Computed values

r2SCAN+U run on Mg₂ScWO₆ in #1 finished: Cv (T = 50 K) = 16 J/(mol K), Cv (T = 100 K) = 61 J/(mol K), Cv (T = 200 K) = 143 J/(mol K), Cv (T = 298 K) = 187 J/(mol K), Cv (T = 600 K) = 230 J/(mol K), Cv (T = 1000 K) = 242 J/(mol K)
r2SCAN+rVV10 run on 2H-MoSe₂ finished: vibrational entropy at 50 K = 6.9 J/(mol K), vibrational entropy at 100 K = 24.9 J/(mol K), vibrational entropy at 200 K = 60.6 J/(mol K), vibrational entropy at 298 K = 86.7 J/(mol K), vibrational entropy at 600 K = 136.5 J/(mol K), vibrational entropy at 1000 K = 174.3 J/(mol K); vs experimental value: standard entropy = 89.07 J/(mol K) (298.15 K, adiabatic calorimetry)
DFT-r2SCAN run on TiCu₂Au in #225 finished: energy above the convex hull = 48 meV atom⁻¹, atomization energy per atom = 4.17 eV per atom, total DOS at the Fermi energy = 0.51 per eV per atom, bare Sommerfeld coefficient = 4.80 mJ/(mol K²), D_calc = 11.12 g/cm^3, E_form (SOC) = -0.215 eV per atom
DFT-r2SCAN run on HfVIr in #74 finished: energy above the convex hull = 0.0 meV atom⁻¹, atomization energy per atom = 6.83 eV per atom, total DOS at the Fermi energy = 0.58 per eV per atom, bare Sommerfeld coefficient = 4.08 mJ/(mol K²), D_calc = 14.48 g/cm^3, E_form (SOC) = -0.790 eV per atom
DFT-r2SCAN run on Ti₄NbRh₃ in #123 finished: energy above the convex hull = 48 meV atom⁻¹, atomization energy per atom = 5.81 eV per atom, total DOS at the Fermi energy = 0.96 per eV per atom, bare Sommerfeld coefficient = 18.16 mJ/(mol K²), D_calc = 8.02 g/cm^3
DFT-r2SCAN run on Mg₂Al₃CrS₈ in #166 finished: vibrational entropy at 50 K = 13 J/(mol K), vibrational entropy at 100 K = 66 J/(mol K), vibrational entropy at 200 K = 203 J/(mol K), vibrational entropy at 298 K = 315 J/(mol K), vibrational entropy at 600 K = 540 J/(mol K), vibrational entropy at 1000 K = 714 J/(mol K)
PBEsol+DMFT at 600 K with a fixed double counting run on Y₁₂Co₆Ga in #204 finished: spectral weight on magnetic ions normalised to the total at the poorer edge of the DMFT energy gap, assigned 0 if there is no gap or a broad band sets it = 0.00 %, electronic heat capacity coefficient by DMFT = 42.2 mJ/(mol K²)
DFT-r2SCAN run on HfNi₄Al₃ in #123 finished: energy above the convex hull = 61 meV atom⁻¹, atomization energy per atom = 5.07 eV per atom, total DOS at the Fermi energy = 0.47 per eV per atom, bare Sommerfeld coefficient = 8.88 mJ/(mol K²), D_calc = 7.98 g/cm^3, E_form (SOC) = -0.605 eV per atom
DFT-r2SCAN run on PtCu2Au5 in Pbam finished: energy above the convex hull = 26 meV atom⁻¹, atomization energy per atom = 3.86 eV per atom, total DOS at the Fermi energy = 0.29 per eV per atom, bare Sommerfeld coefficient = 5.52 mJ/(mol K²), D_calc = 17.15 g/cm^3, E_form (SOC) = -0.048 eV per atom
DFT-r2SCAN run on NiAs-type RhTe finished: vibrational entropy at 50 K = 10.8 J/(mol K), vibrational entropy at 100 K = 32.0 J/(mol K), vibrational entropy at 200 K = 62.0 J/(mol K), vibrational entropy at 298 K = 81.0 J/(mol K), vibrational entropy at 600 K = 115.4 J/(mol K), vibrational entropy at 1000 K = 140.6 J/(mol K)
PBEsol+DMFT run on Nb₃Co₂Al₃ in #189 finished: Sommerfeld coefficient γ = 31.872 mJ/(mol K²)
DFT-r2SCAN run on HfZrGe2O8 in I-4m2 finished: vibrational entropy at 50 K = 10 J/(mol K), vibrational entropy at 100 K = 46 J/(mol K), vibrational entropy at 200 K = 136 J/(mol K), vibrational entropy at 298 K = 214 J/(mol K), vibrational entropy at 600 K = 386 J/(mol K), vibrational entropy at 1000 K = 530 J/(mol K)
DFT-r2SCAN run on MgAg8Sn2 in C2/m finished: energy above the convex hull = 41 meV atom⁻¹, atomization energy per atom = 2.84 eV per atom, total DOS at the Fermi energy = 0.26 per eV per atom, bare Sommerfeld coefficient = 6.8 mJ/(mol K²), D_calc = 9.12 g/cm^3, E_form (SOC) = -0.006 eV per atom
PBEsol+DMFT run on MgCoSn₂ in #63 finished: Sommerfeld coefficient γ = 4.776 mJ/(mol K²)
r2SCAN+U+rVV10 run on RbV2Br8 in P-1 finished: energy above the convex hull = 108 meV atom⁻¹, total DOS at the Fermi energy = 0.46 per eV per atom, bare Sommerfeld coefficient = 11.9 mJ/(mol K²), D_calc = 3.53 g/cm^3
DFT-r2SCAN run on YZrZn in #129 finished: energy above the convex hull = 79 meV atom⁻¹, atomization energy per atom = 3.94 eV per atom, total DOS at the Fermi energy = 0.97 per eV per atom, bare Sommerfeld coefficient = 6.84 mJ/(mol K²), D_calc = 5.73 g/cm^3
DFT-r2SCAN run on TaNb14Zn in P4/mmm finished: energy above the convex hull = 26 meV atom⁻¹, atomization energy per atom = 6.22 eV per atom, total DOS at the Fermi energy = 1.11 per eV per atom, bare Sommerfeld coefficient = 41.8 mJ/(mol K²), D_calc = 9.00 g/cm^3, E_form (SOC) = 0.001 eV per atom
r2SCAN+rVV10 run on In₈Bi₃ in #12 finished: energy above the convex hull = 60 meV atom⁻¹, atomization energy per atom = 2.58 eV per atom, total DOS at the Fermi energy = 0.47 per eV per atom, bare Sommerfeld coefficient = 12.2 mJ/(mol K²), D_calc = 8.38 g/cm^3, E_form (SOC) = 0.040 eV per atom
DFT-r2SCAN run on Ba₂Pd₆GeTe in #12 finished: energy above the convex hull = 114 meV atom⁻¹, atomization energy per atom = 4.17 eV per atom, total DOS at the Fermi energy = 0.33 per eV per atom, bare Sommerfeld coefficient = 7.8 mJ/(mol K²), D_calc = 8.04 g/cm^3, E_form (SOC) = -0.685 eV per atom
r2SCAN, harmonic run on ScGe₂ in #63 finished: ratio of upper to lower edge energy of the lowest-energy phonon gap with the r2SCAN meta-GGA (taken as 1 if gapless) = 1, zero-point vibrational energy (ZPVE) from the r2SCAN meta-GGA = 30.7 meV atom⁻¹, harmonic vibrational entropy at 298 K from r2SCAN = 99.3 J/(mol K)
PBEsol+DMFT run on Ti5Zn4Al in P4/mmm finished: Sommerfeld coefficient γ = 35.62 mJ/(mol K²)
DFT-r2SCAN run on Sr₂AgSn in #123 finished: energy above the convex hull = 114 meV atom⁻¹, atomization energy per atom = 2.91 eV per atom, total DOS at the Fermi energy = 0.40 per eV per atom, bare Sommerfeld coefficient = 3.76 mJ/(mol K²), D_calc = 5.35 g/cm^3, E_form (SOC) = -0.479 eV per atom
DFT-r2SCAN run on Sc₂Cu₆Al₅ in #200 finished: energy above the convex hull = 0.0 meV atom⁻¹, atomization energy per atom = 4.21 eV per atom, total DOS at the Fermi energy = 0.34 per eV per atom, bare Sommerfeld coefficient = 10.3 mJ/(mol K²), D_calc = 5.42 g/cm^3
PBEsol+DMFT run on SnNi2Se3 in P-3m1 finished: Sommerfeld coefficient γ = 13.284 mJ/(mol K²)
DFT-r2SCAN run on Rb₄KMg₃F₁₂ in #229 finished: energy above the convex hull = 74 meV atom⁻¹, atomization energy per atom = 4.17 eV per atom, total DOS at the Fermi energy = 0.66 per eV per atom, bare Sommerfeld coefficient = 31.4 mJ/(mol K²), D_calc = 3.66 g/cm^3
DFT-r2SCAN run on Sc₄Ru₂RhSn in #166 finished: energy above the convex hull = 40 meV atom⁻¹, atomization energy per atom = 5.40 eV per atom, total DOS at the Fermi energy = 0.31 per eV per atom, bare Sommerfeld coefficient = 5.76 mJ/(mol K²), D_calc = 7.09 g/cm^3, E_form (SOC) = -0.727 eV per atom
r2SCAN+rVV10 run on amorphous (In₀.₅₅Ga₀.₄₅)₂O₃ (remark: a learned potential made the glass) finished: phonon entropy at 300 K = 2.53 k_B per atom, ZPVE = 64.9 meV atom⁻¹
DFT-r2SCAN run on ZrCo₆Zn₆ in #71 finished: energy above the convex hull = 19 meV atom⁻¹, atomization energy per atom = 3.42 eV per atom, total DOS at the Fermi energy = 0.39 per eV per atom, bare Sommerfeld coefficient = 12.1 mJ/(mol K²), D_calc = 8.15 g/cm^3
DFT-r2SCAN run on Y₄InC₂Bi in #187 finished: energy above the convex hull = 96 meV atom⁻¹, atomization energy per atom = 5.19 eV per atom, total DOS at the Fermi energy = 0.25 per eV per atom, bare Sommerfeld coefficient = 4.72 mJ/(mol K²), D_calc = 6.38 g/cm^3, E_form (SOC) = -0.635 eV per atom
DFT-r2SCAN run on Co₂Rh₃Ir₄ in #12 finished: energy above the convex hull = 59 meV atom⁻¹, atomization energy per atom = 6.00 eV per atom, total DOS at the Fermi energy = 1.05 per eV per atom, bare Sommerfeld coefficient = 22.23 mJ/(mol K²), D_calc = 16.32 g/cm^3, E_form (SOC) = 0.025 eV per atom
PBEsol+DMFT run on CoAgPtNiAl₄ in #25, 2/2 superlattice finished: Sommerfeld coefficient γ = 9.128 mJ/(mol K²)
r2SCAN, quasi-harmonic to first order, at constant pressure, with the electrons' part, if any run on ZrNbFe₄ in #216 finished: r2SCAN isobaric heat capacity at 300 K = 143.4 J/(mol K)